Calculated properties

WPt$_{8}$ (I4/mmm) was studied in r²SCAN, where its first-neighbor distance r(Pt–Pt) equals 2.70 Å and its W–Pt nearest-neighbor distance equals 2.73 Å. Within r²SCAN, Mg3Ag2Au2 (C2/m) is found to have an abs. cross section per particle volume (small sphere in water, 400–700 nm) of 15 μm²/μm³ and an abs. cross section per particle volume (small sphere in water, 700–1350 nm) of 1.8 μm²/μm³. Zn2Hg2SSe3 (P3m1) was studied in HSE06, where its V/N equals 25 Å3/atom. As measured, CaCuP (hexagonal, planar Cu-P sheets, P63/mmc) has a band gap of 0.9 eV (film, optical transmission and reflection). Within HSE06, CaCuP (P6$_{3}$/mmc) (remark: doubtful) is found to have a calculated energy band gap of 0.4 eV. K$_{2}$Mn$_{3}$Te$_{4}$ (Ibam) (temperature: 300 K) was studied in r2SCAN+rVV10, where its κ$_{L}$ equals 0.84 W/(m K), its isotopically pure κ$_{ph}$ equals 0.84 W/(m K), its lattice thermal conductivity at a crystallite size of 100 nm equals 0.67 W/(m K), its phonon thermal diffusivity D$_{ph}$ equals 0.65 mm²/s, its isochoric heat capacity Cv equals 1.28 MJ/(m³ K) and its anharmonic phonon linewidth as a percentage of phonon frequency (weighted by heat capacity) equals 3.2. Within r²SCAN, Sr$_{2}$CuAl$_{2}$ (Immm) is found to have a Sr 4d contribution to N(E$_{F}$) in states per eV per Sr atom of 0.76, a Cu 3d contribution to N(E$_{F}$) in states per eV per Cu atom of 0.074 and an Al 3p contribution to N(E$_{F}$) in states per eV per Al atom of 0.50. antiperovskite Cr3GaN (Pm-3m) was studied in PBEsol+DMFT, where its long-time d-shell moment in the paramagnet (maximum over sites) equals 0.769 μ_B, its largest instantaneous d-shell moment m$_{inst}$ equals 2.163 μ_B and its ratio of the quasiparticle effective mass to the band mass equals 1.821. Hf$_{4}$CAs$_{2}$N (P$\bar{3}$m1) was studied in r²SCAN, where its highest nuclear quadrupole resonance frequency of nitrogen equals 0.212 MHz. Within r²SCAN, Sr$_{2}$CaLa (P4mm) is found to have a mean Bader effective charge Q$_{B}$ of Sr of 0.43 e, a mean Bader effective charge Q$_{B}$ of Ca of 0.32 e and a mean Bader effective charge Q$_{B}$ of La of -1.18 e. Nb$_{3}$WMo$_{6}$ (P2$_{1}$/m) was studied in r²SCAN, where its Nb 4d contribution to N(E$_{F}$) in states per eV per Nb atom equals 0.28, its W 5d contribution to N(E$_{F}$) in states per eV per W atom equals 0.26 and its Mo 4d contribution to N(E$_{F}$) in states per eV per Mo atom equals 0.41. Within r2SCAN+U, CsZnMnF6 (Imma) is found to have an energy separation to the next valence band of the same spin of 0.00 eV. PbMg(CO$_{3}$)$_{2}$ (R$\bar{3}$) was studied in r²SCAN, where its electric field gradient V$_{zz}$ at C equals 3.02 ×10²¹ V/m², its EFG asymmetry parameter η at the C site equals 0.00, its electric field gradient V$_{zz}$ at O equals 12.0 ×10²¹ V/m², its EFG asymmetry parameter η at the O site equals 0.94, its absolute value of the nuclear quadrupole coupling constant of oxygen equals 7.45 MHz and its highest nuclear quadrupole resonance frequency of oxygen equals 1.99 MHz. amorphous As$_{0.44}$Te$_{0.56}$ was studied in a learned potential, where its density ρ equals 5.399 g cm⁻³, its number density (ρ$_{N}$) equals 31.138 atoms/nm³ and its mean coordination number equals 2.607. Sr2FeO2F2 (I4/mmm) was studied in MACE-MPA-0 (machine-learned potential), where its lowest zone-center optical phonon frequency (negative if imaginary) equals 103.2 1/cm. Ba$_{2}$SrCu$_{3}$O$_{6}$ (C2/m) was studied in r²SCAN, where its average distance between Sr and its 8 nearest neighbours equals 2.658 Å and its average distance between Ba and its 8 nearest neighbours equals 2.736 Å. Within r²SCAN, La$_{2}$Ag$_{2}$Sn (Immm) is found to have a La 5d contribution to N(E$_{F}$) in states per eV per La atom of 1.39, a La 4f contribution to N(E$_{F}$) in states per eV per La atom of 0.11, an Ag 4d contribution to N(E$_{F}$) in states per eV per Ag atom of 0.043, a Sn 5s contribution to N(E$_{F}$) in states per eV per Sn atom of 0.039 and a Sn 5p contribution to N(E$_{F}$) in states per eV per Sn atom of 0.29.